Computed values

cubic InP in F-43m, cubic; HSE06 hybrid DFT; atomic volume 25.7 Å³ per atom; vs measured: volume = 25.41 Å³/atom (diffraction)
Cr3Si-type V3Ge; r2SCAN meta-GGA; d ln μ/d ln V of the magnetic moment μ -1.94
VLa3O7 in Cm, monoclinic; r2SCAN meta-GGA; atomic volume 14.9 Å³ per atom
(130)-oriented AgYBaSe3 surface in Cmcm, orthorhombic, terminated by Ag over BaSe; r2SCAN+rVV10; mean in-plane tensile surface stress 0.7 N/m